First-principles data

| Crystal | Space group | System | Theory | Remark | Result | expt. |
|---|---|---|---|---|---|---|
| AlScN₂ | P4̄m2, tetragonal | (001)-plane biaxial strain: -2.4%, cell clamped out of plane | PET-MAD-S 1.6+D3(BJ) (machine-learned potential) | - | lowest optical phonon at the zone centre (negative if imaginary) 277.2 cm⁻¹ | - |
| 3R-MoS2 | R3m | - | GW (G0W0 from PBE) | - | calculated band gap 1.13 eV | - |
| RhSr₂Si₃ | Fmmm, orthorhombic | - | r²SCAN | - | formation energy -0.64 eV/atom | - |
| AgPd₅P | P4/mmm, tetragonal | - | r²SCAN | - | formation energy -0.30 eV/atom | - |
| Al₂Y₅Sb | Cmcm, orthorhombic | - | r²SCAN | - | density 4.64 g/cm³; energy above competing phases -20 meV/atom; cohesive energy 4.43 eV/atom; states at Fermi level 0.69 per eV per atom | - |
| AuHgI₃ | I4̄2d, tetragonal | spin polarization neglected | r2SCAN+rVV10 | - | shear modulus 5 GPa; Young's modulus 13 GPa | - |
| Fe₂K₂Cs₅F₁₁ | Cm, monoclinic | - | r2SCAN+U | - | density 4.35 g/cm³; energy above competing phases 35 meV/atom | - |
| WAgF₈ | P2₁/m, monoclinic | - | r2SCAN+U | - | volume 16.2 Å³/atom | - |
| In₂Sc₃N₅ | C2/m, monoclinic | - | PBE | - | static dielectric constant 51.6 | - |
| CrAgP₂S₆ | P2/c, monoclinic | - | r2SCAN+rVV10 | - | largest atomic moment 2.70 μB; magnetisation 0.00 T; lead of parallel spins over the best other order -33 meV per magnetic atom | - |
| B11 AuTi | P4/nmm, tetragonal | - | PBEsol | - | resistivity from phonons at 300 K (in the basal plane) 12.54 μΩ cm; resistivity from phonons at 300 K (along c) 29.82 μΩ cm; electron-phonon coupling constant λ 0.230; electrons' mean free path at 300 K 9.111 nm | - |
| CuLaOSe | P4/nmm, tetragonal | - | r²SCAN | - | volume 18.1 Å³/atom | volume 18.19 Å³/atom (diffraction) |
| NiFe₃Si₄ | R3, rhombohedral | spin polarization neglected | r²SCAN | - | bulk modulus 236 GPa | - |
| B2 AgLi | - | - | PBE+D3(BJ) | - | volume 14.6 Å³/atom | volume 15.90 Å³/atom (diffraction) |
| Cr3Si-type Nb₃Sb | - | - | PBEsol | - | electron-phonon coupling constant λ 0.316; electrons' mean free path at 300 K 5.943 nm | electron–phonon coupling constant 0.3 (A-15, average over Fermi surface, heat capacity) |
| AlGaIn₂O₆ | P6̄m2, hexagonal | Pb_In center, on 1 of 6 sublattice sites | PBEsol | doubtful: the moment doesn't fit the electron count, so bands are partly filled on this k-mesh | net spin moment of the cell 0.681 μB; largest spin moment on one atom 0.179 μB | - |